formula, space group, system, theory, remark, result, expt.
CuO2Pt, No. 10, -, r²SCANh, -, computed band gap 0.75 eV, -
HfMnMo2, No. 8, -, r2SCAN, -, net spin moment 0.00 μB/atom, -
Zr2CuGe4, Cmcm, -, r2SCAN, -, reflectance at 450 nm 51 %; reflectance at 550 nm 56 %; reflectance at 633 nm 57 %; reflectance at 650 nm 57 %, -
BiZnO3, P-1, -, r2SCAN, -, n(Bi 6s) per atom summed over filled states 1.4; Bi 6s-band center vs. VBM (occupied states) -8.88 eV; n(Bi 6p) per atom summed over filled states 1.2; Bi 6p-band center vs. VBM (occupied states) -4.17 eV; n(Zn 3d) per atom summed over filled states 9.9; Zn 3d-band center vs. VBM (occupied states) -4.82 eV, -
BaPt2YZn2, No. 164, -, r2SCAN, -, formation energy -0.87 eV/atom, -
F6Ni3O6Sb4, No. 217, -, r²SCAN+U, -, energy separation to the next valence band of the same spin 0.00 eV, -
As4Sr3, No. 43, "neutral As vacancy defect, site 16b at 0.09 0.5 0.0, As-rich", r²SCAN+rVV10, -, defect formation energy 1.62 eV, -
Ca4O5Sr, No. 12, mobile electrons, r²SCAN + SOC, -, highest power factor normalised by the relaxation time at 300 K 11 ×10¹⁰ W/(m K² s); highest power factor normalised by the relaxation time at 600 K 32 ×10¹⁰ W/(m K² s); highest power factor normalised by the relaxation time at 900 K 57 ×10¹⁰ W/(m K² s), -
MnGa4, Im-3m, "neutral Mn vacancy, Mn-rich", r2SCAN, -, energy of formation with atoms fixed at their unrelaxed positions 3.13 eV; ΔM_tot 3.9 μ_B, -
antifluorite Be2C(111) on SiC(111)B (F-43m), -, -, r²SCAN+rVV10 with HSE06 band edges, -, valence band discontinuity ΔE_v (positive if higher in Be2C) 2.05 eV; conduction band discontinuity ΔE_c (positive if higher in Be2C) 1.74 eV, -
O8Pb2Ti3, No. 12, mobile electrons, HSE06 + SOC, -, Seebeck coefficient α for a doping density of 1e+18/cm³ at 300 K -536 μV K⁻¹; Seebeck coefficient α for a doping density of 1e+19/cm³ at 300 K -340 μV K⁻¹; Seebeck coefficient α for a doping density of 1e+20/cm³ at 300 K -160 μV K⁻¹; Seebeck coefficient α for a doping density of 1e+21/cm³ at 300 K -67 μV K⁻¹, -
AlAs3Ga3P, No. 25, -1.5% biaxial strain in the (001) plane, optB86b-vdW, -, cell volume per atom 22.2 A^3/atom, -
Co3Cu2Ga8, No. 65, -, r2SCAN, -, average interband dielectric loss factor ε″ over the 800–2500 nm band 35, -
Sc2GaAl3N6, P3m1, -, sX-LDA, -, computed largest gap near E_F 1.955 eV; computed ε(lowest unoccupied) − ε(highest occupied) 1.955 eV, -
gallium(III) selenide (Ga2Se3), No. 164, -, r²SCAN+rVV10, -, formation energy -0.53 eV/atom, "Ga2Se3 (phase not stated): formation enthalpy = -406 kJ/mol (298 K, emf cell)"
(001)-oriented AsEuPt surface, No. 109, "top layer a half layer of Eu, then As and, on the other side, top layer a half layer of Eu, then Pt", r2SCAN, -, average surface energy 1.38 J/m²; tensile surface stress averaged over both faces and all in-plane directions -1.2 N/m, -
Hf8O32WZr7, No. 1, -, r2SCAN, -, cell volume per atom 11.2 A^3/atom, -
AlHfIr, No. 189, -, r2SCAN, -, EFG asymmetry parameter η at the Hf site 0.13; EFG tensor eigenvalue V_zz for Al 0.90 ×10²¹ V/m²; EFG asymmetry parameter η at the Al site 0.65, -
BiAlIrO6, P-31c, at 300 K, r2SCAN, -, κ_L along a in a single 100 nm grain 3.7 W/m-K; lattice thermal conductivity along the b axis within a single 100 nm grain 3.7 W/m-K; intragrain lattice thermal conductivity along c for a grain size of 100 nm 3.1 W/m-K, -
Na3Li3CoF8, C2/m, -, r²SCAN+U, -, formation energy -2.89 eV/atom, -
H4Pb, No. 15, at 2 GPa, r²SCAN+rVV10, -, computed smallest direct gap 3.889 eV, -
BaHfSi3O9, P-6c2, Nb on Hf's site, r²SCAN with HSE06 band edges, -, "ZPL position for hole capture by a center of charge 0 4.11 eV; lattice relaxation energy for hole capture by the 0 charge state 1.16 eV; average vibrational quantum for hole capture by a center of charge 0 95 meV; S (Huang–Rhys, lower bound) for h⁺ capture at q = 0 12.2; luminescence peak if a centre of charge 0 captures a hole radiatively 2.95 eV", -
Ti3AlC2, P63/mmc, -, r2SCAN, -, S11 + S12 at 0 K 2.39 1/TPa; S13 at 0 K -0.52 1/TPa; S33 at 0 K 3.45 1/TPa, -
Cs4KTlTi2O7, P21, -, r2SCAN, -, net spin moment 0.00 μB/atom, -
carbon (C), No. 166, -, GFN1-xTB (tight binding), -, cell volume per atom 8.6 A^3/atom, "C (Fd-3m): volume = 5.67 Å³/atom (323 K, diffraction)"
Al3Li2NiY3, No. 189, -, HSEsol, -, average DOS within approximately ±0.2 eV of the Fermi level 0.475 states/eV per atom; spin polarization near E_F -36.76 %; largest local magnetic moment (spin contribution) 0.150 μ_B, -
ErRbS2, No. 166, -, AK13, -, largest local magnetic moment (spin contribution) 2.747 μ_B, -
Au8Sn2Bi, C2/m, -, r2SCAN, -, width of the hyperbolic region 0.00 eV; average interband dielectric loss factor ε″ over the 800–2500 nm band 63, -
Hf3S2Se3Te, P3m1, -1.6% biaxial strain in the (0001) plane, r²SCAN+D3(BJ), -, unit-cell edge length a 3.680 angstrom; unit-cell edge length c 18.79 angstrom; crystallographic density D_x 7.267 g/cm3; mean nearest-neighbour distance 2.622 angstrom; minimum first-shell distance around S 2.538 angstrom; longest S bond length in the first coordination shell 2.542 angstrom, -
hafnium(IV) nitride (Hf3N4), No. 227, -, r2SCAN, without LO-TO splitting, highest phonon wavenumber at q = 0 (without LO–TO splitting) 818 cm^-1, -
Ba2SiTe4, No. 11, -, HSE06 + SOC, -, "σ/τ in the direction of maximum conductivity at zero doping and T = 900 K 0.00060 ×10¹⁸ per Ω m s; σ/τ (no doping, second principal direction, T = 900 K) 0.00018 ×10¹⁸ per Ω m s; smallest principal value of intrinsic σ/τ at 900 K 8.1e-05 ×10¹⁸ per Ω m s", -
Mo9Se11, No. 63, "Se 3d, reference: 2H-NbSe2, in space group 194", r2SCAN, -, core-electron binding energy (CEBE) measured from the Fermi level 53.31 eV; XPS chemical shift 0.21 eV; core-level shift in the initial-state approximation 0.20 eV; final-state contribution to the core-level shift 0.01 eV, -